First-principles data

K2SrInCl5 [Cmc2_1, #36]
functional: r2SCAN+rVV10
volume: 33.6 Å³ per atom

Ho2NiGe6 [Amm2, #38]
functional: r2SCAN
volume: 18.8 Å³ per atom

Al3Zr [P4/mmm, #123]
functional: LDA
volume: 17.2 Å³ per atom
observed: Al3Zr (I4/mmm): volume = 17.34 Å³/atom (diffraction)

Cs3Ga3V4O16 [P-1]
functional: r2SCAN
volume: 16.3 Å³ per atom

PbYbF7 [P21]
functional: r2SCAN
volume: 15.0 Å³ per atom

Rh3Ga [I4/mmm, #139]
functional: r2SCAN
volume: 13.8 Å³ per atom

CuRuO2 [P2_1/m, #11]
functional: r2SCAN+U
volume: 11.4 Å³ per atom

ScFe3B2 [P6/mmm, #191]
functional: r2SCAN
volume: 10.7 Å³ per atom

YSc2InN4 [Cm, #8]
functional: r2SCAN
volume: 12.6 Å³ per atom

InAl2As2Sb [Imm2, #44]
functional: r2SCAN
volume: 26.7 Å³ per atom

V7Ir [Im-3m]
functional: LDA
volume: 12.7 Å³ per atom

Pd3Au2Sn8 [Cmmm, #65]
functional: r2SCAN
volume: 22.8 Å³ per atom

TlMnF3 [Pm-3m, #221]
functional: r2SCAN+U
volume: 15.3 Å³ per atom

Ti5RuFe4 [P4/mmm, #123], +1.6% uniaxial strain along [110]
functional: PBEsol
volume: 12.8 Å³ per atom

UNI [P4/nmm, #129]
functional: r2SCAN+rVV10
volume: 24.0 Å³ per atom
observed: volume = 24.43 Å³/atom (diffraction)

(TaxRu1−x)2O5 (x = 0.625) [C2/c, #15], random alloy
functional: r2SCAN
volume: 11.5 Å³ per atom

ordered InAs0.8Sb0.2 [R3m, #160], at 1.5 GPa
functional: r2SCAN+D4+SOC
volume: 28.7 Å³ per atom

CsTcO4 [Pnma, #62]
functional: r2SCAN+rVV10
volume: 19.1 Å³ per atom

CdAlSbSe [R3m], -3% biaxial strain in the (0001) plane
functional: MACE-MPA-0+D3(BJ) (machine-learned potential)
volume: 27.4 Å³ per atom

Li4DySc3Se8 [R-3m]
functional: r2SCAN
volume: 21.3 Å³ per atom

TlAgSe [P-6m2]
functional: r2SCAN+rVV10
volume: 25.8 Å³ per atom
observed: TlAgSe (Pnma): volume = 25.11 Å³/atom (diffraction)

BaSb2F12 [P-1, #2]
functional: r2SCAN+rVV10
volume: 13.9 Å³ per atom

Cs2ZnSnSe4 [P2/c, #13]
functional: r2SCAN+rVV10
volume: 34.6 Å³ per atom

Mg2NiAu8 [Immm]
functional: r2SCAN
volume: 17.3 Å³ per atom